We ran HSE06 on rhombohedral Li4HgSb2 (R-3m) and found that its calculated VBM–CBM gap is 0.00 eV.
We ran HSE06 on rhombohedral BiBO3 (R-3c) and found that its calculated VBM–CBM gap is 3.71 eV.
In experiments on Cu3AsS4 (I-42m), the band gap is 1.2 eV. We ran HSE06 on luzonite Cu3AsS4 and found that its calculated VBM–CBM gap is 1.20 eV.
We ran DD-RSH-CAM with spin-orbit coupling on monoclinic Sr2HgS3 (C2/m) and found that its calculated VBM–CBM gap is 4.20 eV.
When rhombohedral AgTaO3 (R-3c) is calculated with r²SCAN, the calculated VBM–CBM gap is 2.11 eV.
We ran HSEsol on NaAlPo2 (I4/mcm) and found that its calculated VBM–CBM gap is 1.45 eV.
We ran HSE06 on orthorhombic Li2B2O5 (P2_12_12) and found that its calculated VBM–CBM gap is 5.22 eV.
We ran HSE06 on hexagonal Cs2S2O6 (P6_3mc) and found that its calculated VBM–CBM gap is 7.05 eV.
When tetragonal RbInS2 (I4/mcm) is calculated with HSE06, the calculated VBM–CBM gap is 3.25 eV.
When rhombohedral MgPt2Al4 (R-3m) is calculated with r²SCAN, the calculated VBM–CBM gap is 0.00 eV.
When monoclinic ClO2F (Cm) is calculated with HSE06, the calculated VBM–CBM gap is 4.46 eV.
We ran B3LYP on Ac2NiMnO6 (R-3) and found that its calculated VBM–CBM gap is 2.94 eV.
We ran r²SCAN+D4 on tetragonal PICl6 (P-42_1m) and found that its calculated VBM–CBM gap is 2.41 eV.
When cubic Rb2TeO4 (Fd-3m) is calculated with r²SCAN, the calculated VBM–CBM gap is 3.32 eV.
Measurements on unstrained AlP (F-43m) find a band gap of 2.5 eV. We ran rSCAN on cubic AlP (biaxially strained by +2% in the (001) plane) and found that its calculated VBM–CBM gap is 1.69 eV.
When orthorhombic TlAuS (Pnma) is calculated with HSE06, the calculated VBM–CBM gap is 1.31 eV.